Formula & Space group & Case & Theory & Result & measured \\
\hline
ZrCu$_2$Cd & #225 & - & r²SCAN & formation energy -0.18 eV per atom & - \\
B2 PdCu & - & +2% uniaxial strain along [110] & MEAM (force field) & volume 12.8 Å³ per atom & unstrained PdCu (Pm-3m): volume 13.34 Å³/atom (diffraction) \\
FeAs2 & Pnnm & at 5 GPa & PBEsol & longest distance from Fe to its first shell of neighbours 2.334 Å; change in volume -2.890 % & - \\
beta-zinc pyrophosphate & #12 & - & PBE & volume 11.2 Å³ per atom & Zn2P2O7 (C2/c): volume 11.02 Å³/atom (350 K, diffraction) \\
Sn$_2$SiGe$_3$ & #156 & gallium substituting for tin (Ga$_{\mathrm{Sn}}$) (next to 3 Ge and 1 Si), 1 in 8 & r²SCAN & substitution energy -0.19 eV & - \\
spinel zinc aluminum selenide & - & - & r²SCAN & static dielectric constant 12.0 & - \\
YGa4AlN6 & P3m1 & - & PBE & volume 12.6 Å³ per atom & - \\
Li$_3$Ba$_2$F$_7$ & #113 & - & r²SCAN & net magnetic moment 0.00 μB per atom & - \\
CaGeN$_2$ & #122 & - & r²SCAN & volume 13.1 Å³ per atom & - \\
NaTi$_2$Cl$_6$ & #146 & - & r2SCAN+U+rVV10 & formation energy -1.92 eV per atom & - \\
BaSrMn$_2$O$_6$ & #194 & - & r2SCAN+U & calculated band gap 2.28 eV & - \\
Sr3CaZrO6 & R-3c & - & r²SCAN & formation energy -3.25 eV per atom & - \\